Computed values

Within PBEsol+DMFT, a (0 1 0) slab of LaVOSe₂ in C2/m, no. 12 (5.8 Å film) is found to have a max. long-lived d moment (PM state) of 2.933 μB and a maximum equal-time d-shell moment of 3.070 μB.
A (0 1 1) slab of ReC₁₂As₃N₁₂F₃₂ in P1, no. 1 was studied in r2SCAN meta-GGA, where its γ_surf equals 0.0 J/m².
amorphous Hf₀.₈₉Si₀.₁₁O₂ was studied in r2SCAN meta-GGA (remark: a learned potential made the glass), where its static relative permittivity εr equals 17.533.
Within HSE06 hybrid DFT, Cs5Ge2TeS6 in P21/c is found to have a calculated Eg of 2.2 eV.
Within HSE06 hybrid DFT, RbK₂YCl₆ in R3, no. 146 is found to have a calculated direct gap Eg^dir of 6.84 eV and a calculated band gap with SOC of 6.76 eV.
Hole carriers in lithium cadmium borate in P-1, no. 2 was studied in r2SCAN+SOC, where its Seebeck coefficient at 600 K and a carrier concentration of 1e+18 cm⁻³ equals 826 μV/K, its Seebeck coefficient at 600 K and a carrier concentration of 1e+19 cm⁻³ equals 627 μV/K, its Seebeck coefficient at 600 K and a carrier concentration of 1e+20 cm⁻³ equals 429 μV/K and its Seebeck coefficient at 600 K and a carrier concentration of 1e+21 cm⁻³ equals 230 μV/K.
Within r2SCAN+U, strontium manganite in C222₁, no. 20 (at 300 K) is found to have a third- to second-order force ratio F3/F2 in percent at classical thermal displacements of 14, a four-phonon share of heat-carrying phonon scattering in per cent of 12 and an off-diagonal contribution to lattice thermal conductivity in percent of 19.
BaNiO2 in Cmcm (at 300 K) was studied in r2SCAN+U, where its lattice thermal conductivity equals 5.7 W/m·K, its isotopically pure lattice thermal conductivity equals 5.9 W/m·K, its κ_lat (grain size 100 nm) equals 5.0 W/m·K, its phononic thermal diffusivity equals 2.6 mm²/s, its CV/V equals 2.15 MJ/(m³ K) and its specific-heat-weighted anharmonic phonon linewidth in percent of frequency equals 2.2.
Within r2SCAN meta-GGA, GdNiGe₂ in Cmcm, no. 63 is found to have a log-log slope of magnetic moment versus volume of 0.01 and a bulk modulus of 107 GPa.
Within HSE06 hybrid DFT, Zn₂Co₃O₈ in P-1, no. 2 is found to have a largest unsigned sphere-projected magnetic moment among cobalt sites of 1.03 μB and a largest unsigned sphere-projected magnetic moment among oxygen sites of 0.12 μB.
Within HSE06+D3, C12H12N2Se2 in P-1 is found to have a volume of 11 Å³/atom.
Within r2SCAN+U, Ni₂MnSbO₆ in P1, no. 1 is found to have a number of 5p electrons per antimony atom in filled states of 1.1, an occupied Sb 5p band centre relative to the VBM of -5.80 eV, a number of 2p electrons per oxygen atom in filled states of 5.1 and an occupied O 2p band centre relative to the VBM of -3.65 eV.
Within r2SCAN+SOC, hole carriers in In₂SiF₆ in Fmmm, no. 69 is found to have a Seebeck coefficient at 600 K and a carrier concentration of 1e+18 cm⁻³ of 611 μV/K, a Seebeck coefficient at 600 K and a carrier concentration of 1e+19 cm⁻³ of 414 μV/K, a Seebeck coefficient at 600 K and a carrier concentration of 1e+20 cm⁻³ of 220 μV/K and a Seebeck coefficient at 600 K and a carrier concentration of 1e+21 cm⁻³ of 68 μV/K.
CaCd₂As₂ in P-3m1, no. 164 was studied in r2SCAN+SOC (remark: The undoped crystal's own electrons and holes change the coefficient by 10 μV/K or more up to 10¹⁸ per cm³ at 900 K, and the second set's often at heavier doping and lower temperature too. Those values hang on the gap, and on giving electrons and holes the same relaxation time. r2SCAN usually makes a gap too narrow. HSE06 gives these bands a gap of 0.87 eV), where its a-axis electrical conductivity per relaxation time σ/τ of the undoped material at 600 K equals 0.0044 ×10¹⁸ per Ω m s, its a-axis electrical conductivity per relaxation time σ/τ of the undoped material at 900 K equals 0.081 ×10¹⁸ per Ω m s, its intrinsic electrical conductivity in the c direction divided by the relaxation time at 600 K equals 0.0017 ×10¹⁸ per Ω m s and its intrinsic electrical conductivity in the c direction divided by the relaxation time at 900 K equals 0.029 ×10¹⁸ per Ω m s.
Ca₂Ga₂SiO₆(OH)₂ in I-42m, no. 121 was studied in r2SCAN meta-GGA, where its wavenumber of the most intense Raman band equals 504 1/cm, its integrated intensity of the strongest Raman line as a percentage of the total equals 40, its Raman efficiency of the strongest peak equals 69 ×10⁻⁹ per cm per sr, its total Raman scattering efficiency equals 170 ×10⁻⁹ per cm per sr and its average electronic permittivity εel equals 2.88.
Within r2SCAN meta-GGA, Ag₇ScF₁₂ in R-3, no. 148 is found to have a plasma energy of 0.64 eV, a root-mean-square Fermi velocity of 1.10 ×10⁵ m/s, a ρ·λ of 147 ×10⁻¹⁶ Ω m², a minimum plasma energy ħω_p of 0.23 eV, a maximum plasma frequency of 0.77 eV and a resistivity–mean free path product along the best axis of 104 ×10⁻¹⁶ Ω m².
Within r2SCAN+rVV10, Hg₃GeTe₅ in C222₁, no. 20 is found to have a volume of 34 Å³/atom.
rubidium tetracyanoborate in I4₁/a, no. 88 was studied in r2SCAN meta-GGA, where its energy spacing of the two uppermost valence bands equals 0.00 eV.
CoTe₅ in P2/m, no. 10 was studied in BEEF-vdW (remark: doubtful; without LO-TO splitting), where its highest-frequency Γ mode without LO–TO splitting equals 200 1/cm.
Cu₂Al in C2/m, no. 12 (on the lattice of Ag2Al) was studied in SG4, where its density of electronic states g(E) within roughly 0.2 eV on either side of the Fermi level equals 0.341 states/eV per atom.
Within r2SCAN meta-GGA, the (11-20) surface of CaZnPH in P63mc (9.9 Å film) is found to have a calculated Eg of 1.5 eV.
Within r2SCAN meta-GGA, beta-barium metaphosphate is found to have a maximum thickness-shear-mode (TSM) coupling coefficient k² of 0.3 %, a maximum effective transverse piezoelectric coefficient e31,f of 0.12 C/m² and a maximum energy harvesting figure of merit of 0.2 GPa.
CaNiP2O7 in P-1 was studied in r2SCAN+U and HSE06, where its high-frequency dielectric constant equals 2.86, its ε0 − ε∞ equals 5.10, its refr. index equals 1.69, its birefringence Δn equals 0.025, its below-gap reflectance equals 0.066 and its electronic dipole polarizability equals 11.4 Å³ per formula unit.
RhTeS2 in C2/m was studied in HISS, where its bulk modulus equals 106 GPa.
Neutral interstitial lithium in SrBiO₃ in R3, no. 146 (30-atom cell, from the pure elements) was studied in HSE06 hybrid DFT (remark: doubtful: it includes the strain energy of another functional's geometry), where its E_f equals -1.3 eV.
Within r2SCAN+rVV10, indium(I) iodide in Cmcm, no. 63 is found to have a specific isochoric heat capacity cv at T = 298 K of 0.205 kJ/(kg K).
Ca3La3Bi2Te4 in P-3m1 was studied in rev-vdW-DF2, where its magnetic moment per atom equals 0.0 μB/atom.
Within r2SCAN+rVV10, C₂H₆SeSCl₂ in P2₁, no. 4 is found to have a conduction-band density-of-states effective mass of 11 mₑ, an effective DOS Nc (T = 300 K) of 9.7e+20 per cm³, an energy of the next conduction band above the lowest one of 0.00 eV, a mh of 6.6 mₑ, an effective hole mass for density of states calculations of 9.3 mₑ and an effective density of states in the valence band at 300 K of 7.2e+20 per cm³.
Within r2SCAN meta-GGA, BaIr₄Si₄ in I4/m, no. 87 is found to have a 11 component of the elastic stiffness tensor in Voigt notation of 228 GPa, a 12 component of the elastic stiffness tensor in Voigt notation of 135 GPa, a 13 component of the elastic stiffness tensor in Voigt notation of 135 GPa, a 33 component of the elastic stiffness tensor in Voigt notation of 257 GPa, a 44 component of the elastic stiffness tensor in Voigt notation of 68.2 GPa and a 66 component of the elastic stiffness tensor in Voigt notation of 77.6 GPa.
Within r2SCAN+rVV10 with HSE06 band edges, the fluorine self-interstitial in Sn₅(BF₄)F₉ in P2₁/c, no. 14 is found to have a (+/-) defect level above the top of the valence band of 1.84 eV and a (+/-) defect level below the bottom of the conduction band of 3.08 eV.
4H-SnS2 in P63mc (+0.75% shear strain between [1-100] and [11-20]) was studied in PET-OMat-S+D3(BJ) (machine-learned potential) (remark: without LO-TO splitting), where its highest-frequency Γ mode without LO–TO splitting equals 358 1/cm. When unstrained SnS2 (P-3m1) is measured, the highest zone-centre phonon is 339 cm⁻¹ (single crystal, room-temperature far-infrared reflectivity).
Ba₃Pt₂In₉ in Immm, no. 71 was studied in r2SCAN meta-GGA, where its CIELAB lightness equals 80, its CIE a* equals 1, its b* (CIELAB color) equals 2 and its C* (CIELAB color) equals 2.